orthorhombic YMo2N5 (#59) by r2SCAN meta-GGA => volume 13.6 Å³ per atom
monoclinic Mg6AgAu3 (#11) by r2SCAN meta-GGA => states at Fermi level with spin-orbit coupling 0.28 per eV per atom
orthorhombic Ag2SnTeS2 (#44) by r2SCAN+rVV10 => hole mass (along a) 0.20 m_e, hole mass (along c) 0.72 m_e, hole mass (along b) 17 m_e
rhombohedral Ca4ZnPb2 (#166) by PET-MAD-S 1.6 (machine-learned potential) => elastic constant C44 23.50 GPa, Poisson's ratio (Hill average) 0.196, longitudinal speed of sound in a polycrystal 3.639 km/s, transverse speed of sound in a polycrystal 2.239 km/s, elastic Debye temperature 233.7 K
monoclinic Ti2TaW2Mo4 (#12) by r2SCAN meta-GGA => electrons per atom (filled shells, Ti 3d) 2.8, band centre from the Fermi level (filled shells, Ti 3d) -1.48 eV, electrons per atom (filled shells, Ta 5d) 4.0, band centre from the Fermi level (filled shells, Ta 5d) -2.25 eV, electrons per atom (filled shells, W 5d) 5.0, band centre from the Fermi level (filled shells, W 5d) -2.30 eV
trigonal ordered SnI1.5Br0.5 (#164) by r2SCAN+rVV10 => mean Bader basin volume (Sn) 24.8 Å³, mean Bader basin volume (I) 48.1 Å³, mean Bader basin volume (Br) 40.0 Å³
orthorhombic Ce2PuN4 (#55) by r2SCAN meta-GGA => hole mass (along c) 0.87 m_e, hole mass (along a) 11 m_e
Y6CrGe2S14 (P1) by r2SCAN shifted to the HSE06 gap => theoretical onset above band gap 0.02 eV, onset of direct absorption at 10 per μm 4.19 eV, direct absorption at 589 nm 2.9 per μm, efficiency of an ideal solar cell 0.5 μm thick by direct absorption 23.5 %
orthorhombic CdBeSe2 (#33), Cd(Se), lattice site 4a (0.05 0.6 0.66), growth environment most favourable for its incorporation by r2SCAN with HSE06 band edges => formation energy with Fermi level at valence band top (charge +2) -0.48 eV, formation energy with Fermi level at valence band top (charge +1) 1.10 eV, formation energy with Fermi level at valence band top (charge 0) 3.01 eV, formation energy with Fermi level at valence band top (charge -1) 5.51 eV, formation energy with Fermi level at valence band top (charge -2) 8.85 eV, formation energy with Fermi level at valence band top (charge -3) 12.05 eV
rhombohedral Al7Te10 (#155) by r2SCAN+rVV10 => shear modulus 17 GPa, Young's modulus 41 GPa
tetragonal Lu4CS3 (#139) by GGA-PBEsol => lowest optical phonon at the zone centre (negative if imaginary) 77.27 cm⁻¹, resistivity from phonons at 300 K (in the basal plane) 19.10 μΩ cm, resistivity from phonons at 300 K (along c) 25.64 μΩ cm, electron-phonon coupling constant λ 0.424, electrons' mean free path at 300 K 7.627 nm
monoclinic V6W2Al (#12) by r2SCAN meta-GGA => states at the Fermi level 1.00 per eV per atom
post-titanite CaGe2O5, F(O), Wyckoff position 4f (0, 0.5, 0.29), growth conditions most favorable for the defect by r2SCAN with HSE06 band edges (remark: further charges may be stable) => formation energy with Fermi level in mid gap -0.09 eV
tetragonal InAl4N2As3 (#119) by r2SCAN meta-GGA => volume 17.7 Å³ per atom
orthorhombic Cu2CdSnTe2Se2 (#42), n-type conduction by HSE06 with spin–orbit coupling => Seebeck coefficient at 600 K (doping 1e+18 per cm³) -363 μV/K, Seebeck coefficient at 600 K (doping 1e+19 per cm³) -211 μV/K, Seebeck coefficient at 600 K (doping 1e+20 per cm³) -80 μV/K
kyawthuite (bismuth antimonate) by r2SCANh (remark: without LO-TO splitting) => highest zone-center phonon frequency 800 cm⁻¹ [experiment: highest zone-centre phonon = 783 cm⁻¹ (powder, Raman)]
rhombohedral FrYbTe2 (#166) by r2SCAN+rVV10 => plasma frequency 1.50 eV, rms Fermi velocity 1.73 ×10⁵ m/s, resistivity times mean free path 54.9 ×10⁻¹⁶ Ω m², lowest plasma frequency 0.34 eV, highest plasma frequency 1.82 eV, resistivity times mean free path along best axis 38.3 ×10⁻¹⁶ Ω m²
EuSn2P2 (R-3m) by r2SCAN+rVV10 => states at Fermi level with spin-orbit coupling 0.15 per eV per atom
monoclinic ordered CuAlSe0.5S1.5 (#5), V(Se), Δμ at the growth limit of lowest defect ΔHf by r2SCAN with HSE06 band edges => formation energy with Fermi level at valence band top (charge +2) 1.07 eV, formation energy with Fermi level at valence band top (charge +1) 2.64 eV, formation energy with Fermi level at valence band top (charge 0) 2.47 eV, formation energy with Fermi level at valence band top (charge -1) 4.46 eV, formation energy with Fermi level at valence band top (charge -2) 7.12 eV, formation energy with Fermi level at valence band top (charge -3) 10.84 eV
tetragonal ordered Hf0.5Zr0.5Cu (#123) by r2SCAN meta-GGA => net magnetic moment 0.37 μB per atom
orthorhombic calcium scandium oxide (#63), n-type conduction by HSE06 with spin–orbit coupling => Seebeck coefficient at 300 K (doping 1e+18 per cm³) -482 μV/K, Seebeck coefficient at 300 K (doping 1e+19 per cm³) -287 μV/K, Seebeck coefficient at 300 K (doping 1e+20 per cm³) -116 μV/K, Seebeck coefficient at 300 K (doping 1e+21 per cm³) -31 μV/K
orthorhombic Ag5Au6Ge (#71) by r2SCAN meta-GGA => elastic constant (C11) 138 GPa, elastic constant (C12) 119 GPa, elastic constant (C13) 111 GPa, elastic constant (C22) 134 GPa, elastic constant (C23) 117 GPa, elastic constant (C33) 136 GPa
DyAu2Si2 (I4/mmm) by r2SCAN meta-GGA => electron phonon coupling lambda 0.41, three lowest branches share of lambda 28 %, superconducting temperature without 4f moments 0.23 K, superconducting temperature anisotropic without 4f moments 0.26 K, superconducting temperature by McMillan's formula without 4f moments 0.28 K, superconducting temperature by Allen and Dynes formula without 4f moments 0.29 K
monoclinic TlFe2I8 (#12) by r2SCAN+U+rVV10 => field gradient Vzz (Tl) 3.06 ×10²¹ V/m², field gradient's asymmetry (Tl) 0.67, field gradient Vzz (Fe) -2.62 ×10²¹ V/m², field gradient's asymmetry (Fe) 0.32
orthorhombic Sc2RhPdAl4 (#38) by r2SCAN meta-GGA => field gradient Vzz (Rh) -3.29 ×10²¹ V/m², field gradient's asymmetry (Rh) 0.11, field gradient Vzz (Pd) -3.90 ×10²¹ V/m², field gradient's asymmetry (Pd) 0.83, quadrupole coupling size (Pd) 62.2 MHz, highest NQR line (Pd) 16.9 MHz
rhombohedral Co3Rh5 (#166), double counting: fixed, bands: r2scan, kelvin: 600 by r2SCAN+DMFT at 600 K with a fixed double counting => magnetic ions' share of the states at the poorer edge of the gap by DMFT, taken as 0 if there is no gap or a wide band sets it 0.00 %
trigonal AlSiCN (#156), (0001) plane strained biaxially by +1.2% by DFT-LDA => lowest optical phonon at the zone centre (negative if imaginary) 248.8 cm⁻¹, mean electronic relative permittivity 5.752, long-wavelength refractive index (mean over directions) 2.398, birefringence (extraordinary less ordinary index) -0.008
tetragonal BaCuBiAs (#129) by r2SCAN+rVV10 => field gradient Vzz (As) 3.24 ×10²¹ V/m², field gradient's asymmetry (As) 0.00, quadrupole coupling size (As) 24.4 MHz, highest NQR line (As) 12.2 MHz
tetragonal iron palladium (#141), (001) plane strained biaxially by +0.5% by GGA-PBEsol (remark: without LO-TO splitting) => highest zone-center phonon frequency 229 cm⁻¹
distorted inverse spinel lithium copper vanadate by r2SCAN meta-GGA => nearest neighbours (V–O) 1.67 Å, nearest neighbours (Cu–O) 1.96 Å, nearest neighbours (Li–O) 2.08 Å
hexagonal ScPd6Si4 (#187) by r2SCAN meta-GGA => states at the Fermi level per eV per atom of its element (Sc 3d) 0.97, states at the Fermi level per eV per atom of its element (Pd 4d) 0.19, states at the Fermi level per eV per atom of its element (Si 3p) 0.34
tetragonal EuGa2Al2 (#139) by r2SCAN meta-GGA => permittivity at 633 nm (ε1) 7.7, permittivity at 633 nm (ε2) 21